Simulation summary

Within HSE06 fit to orders, VSI (C2/m, No. 12) (transition: either) is found to have a magnetic ordering temperature T_ord in the mean-field approximation (energy-mapping method, HSE06) of 832 K, a Curie-Weiss temperature from HSE06 energy mapping of 832 K and a magnon band width W_mag (HSE06 fit to spin configurations) of 350 meV.

Nb3InB2 (P63/mmc) was studied in DFT-r2SCAN, where its imaginary dielectric function ε2 (interband only) at 3 eV equals 20 and its imaginary dielectric function ε2 (interband only) at 5 eV equals 12.

Cs3CeTh2Se6 (C2/m) was studied in r2SCAN+rVV10, where its formation energy from the elements equals -1.86 eV per atom.

KSbClF3 (Pbca, No. 61) was studied in DFT-r2SCAN, where its 1D u_rms(K) at 298 K equals 0.161 angstrom, its 1D u_rms(Sb) at 298 K equals 0.136 angstrom, its 1D u_rms(Cl) at 298 K equals 0.165 angstrom and its 1D u_rms(F) at 298 K equals 0.171 angstrom.

Within DFT-r2SCAN, Ir2TaZr (Amm2, No. 38) is found to have a principal component of the electric field gradient at the zirconium site of 5.24 ×10²¹ V/m², an electric field gradient asymmetry η at the zirconium nucleus of 0.59, a magnitude of e²qQ/h at the Zr site of 22.3 MHz, a frequency of the uppermost Zr NQR line of 6.32 MHz and a principal component of the electric field gradient at the tantalum site of 3.70 ×10²¹ V/m².

Within DFT-r2SCAN, Au2Nb3 (I4/mmm, No. 139) is found to have an rms group velocity of electrons at the Fermi energy of 4.26 10⁵ m/s, a plasma frequency for light polarized along a of 4.52 eV, a plasma frequency along the b axis of 4.52 eV and an ωp,c of 3.53 eV.

Ni3Cs2S4 (P63/mmc, No. 194) was studied in r2SCAN+rVV10, where its principal component of the electric field gradient at the cesium site equals 1.69 ×10²¹ V/m², its electric field gradient asymmetry η at the cesium nucleus equals 0.00, its magnitude of e²qQ/h at the Cs site equals 0.140 MHz, its frequency of the uppermost Cs NQR line equals 0.030 MHz, its principal component of the electric field gradient at the nickel site equals -11.6 ×10²¹ V/m² and its electric field gradient asymmetry η at the nickel nucleus equals 0.45.

PtZnSr3O6 (R-3c, No. 167) (at T = 300 K) was studied in DFT-r2SCAN, where its frequency ω at which the normalized cumulative κL reaches 50% equals 59 cm-1 and its frequency ω at which the normalized cumulative κL reaches 90% equals 233 cm-1.

Cu3Ba (Pmmn, No. 59) was studied in DFT-r2SCAN, where its unscreened intraband plasma energy equals 4.12 eV, its lowest principal unscreened plasma frequency equals 2.25 eV, its lowest bulk plasmon energy equals 7.09 eV, its Q_LSP (−ε′/ε″) at 633 nm equals 0.83, its solar energy absorption of an opaque layer equals 38 % and its luminous transmittance of a 10 nm thick film equals 42 %.

Within r2SCAN+D3(BJ)-ATM, C20H14N2S6 (P21/c, No. 14) (P = 1.5 GPa) is found to have a V/N of 10.7 A^3/atom. In experiments on C20H14N2S6 (P21/c) at ambient pressure, the volume is 12.11 Å³/atom (271 K, diffraction).

Zr4NSe5 (C2/m, No. 12) was studied in DFT-r2SCAN, where its real relative permittivity (n² − k²) at 633 nm equals 11 and its ε2 at 633 nm equals 16.

Within DFT-HSE06, Ga2W5Hf (P-4m2, No. 115) is found to have a V/N of 15.9 A^3/atom.

Mobile electrons in BiBa4PO (I4mm, No. 107) was studied in r2SCAN+SOC (remark: The undoped crystal's own electrons and holes change the coefficient by 10 μV/K or more up to 10¹⁸ per cm³ at 600 K and up to 10¹⁹ at 900 K, and the second set's often at heavier doping and lower temperature too. Those values hang on the gap, and on giving electrons and holes the same relaxation time. r2SCAN usually makes a gap too narrow. HSE06 gives these bands a gap of 0.69 eV), where its peak thermoelectric power factor per relaxation time at room temperature equals 3.5 ×10¹⁰ W/(m K² s), its peak thermoelectric power factor per relaxation time at 600 K equals 11 ×10¹⁰ W/(m K² s) and its peak thermoelectric power factor per relaxation time at 900 K equals 20 ×10¹⁰ W/(m K² s).

Within DFT-r2SCAN, AgPt2Ca2 (C2/c, No. 15) is found to have a reflectance at 450 nm of 45 %, a reflectance at 550 nm of 45 %, a reflectance at 633 nm of 45 % and a reflectance at 650 nm of 45 %.

BiSbCl6 (P1, No. 1) was studied in r2SCAN+rVV10, where its E_hull equals 47 meV per atom, its cohesive energy equals 2.77 eV per atom, its density ρ equals 3.80 g cm⁻³ and its E_form (SOC) equals -1.064 eV per atom.

MgS2 (Pa-3) (at 300 K) was studied in DFT-r2SCAN, where its lattice thermal conductivity equals 11 W m-1 K-1, its isotopically pure κph equals 12 W m-1 K-1, its lattice thermal conductivity at a grain size of 100 nm equals 7.8 W m-1 K-1, its lattice component of thermal diffusivity equals 6.0 mm²/s, its CV per unit volume equals 1.91 MJ/(m³ K) and its heat-capacity-weighted anharmonic phonon linewidth as a percentage of frequency equals 1.0.